PBEsol gives lithium gallium disulfide (LiGaS$_{2}$) (I-42d, no. 122) (remark: without LO-TO splitting) an ω$_{max}$(Γ) of 381 cm⁻¹.

PBEsol gives HfAuCuIn (F-43m) (remark: without LO-TO splitting) an ω$_{max}$(Γ) of 143 cm⁻¹.

r²SCAN+D3(BJ) predicts that CuNCO (Cmcm, no. 63) (remark: without LO-TO splitting) has an ω$_{max}$(Γ) of 2158 cm⁻¹.

r²SCAN+U gives copper metagermanate (CuGeO$_{3}$) (P2$_{1}$/c, no. 14) (remark: without LO-TO splitting) an ω$_{max}$(Γ) of 782 cm⁻¹. When CuGeO3 (orthorhombic, Pmma) is measured, the highest zone-centre phonon is 880 cm⁻¹ (powder, 300 K, FT-Raman spectroscopy).

PET-OMat-S (machine-learned potential) gives Ir2In5 (C2/c) (remark: without LO-TO splitting) an ω$_{max}$(Γ) of 207 cm⁻¹.

PET-OMAD-S (machine-learned potential) predicts that RuPSe (P21/c) (remark: without LO-TO splitting) has an ω$_{max}$(Γ) of 386 cm⁻¹.

GFN1-xTB (tight binding) gives NbWMo$_{2}$Se$_{8}$ (Pmm2, no. 25) (remark: without LO-TO splitting) an ω$_{max}$(Γ) of 297 cm⁻¹.

PET-OMat-S (machine-learned potential) predicts that ScAg$_{5}$ (P4/mmm, no. 123) (remark: without LO-TO splitting) has an ω$_{max}$(Γ) of 189 cm⁻¹.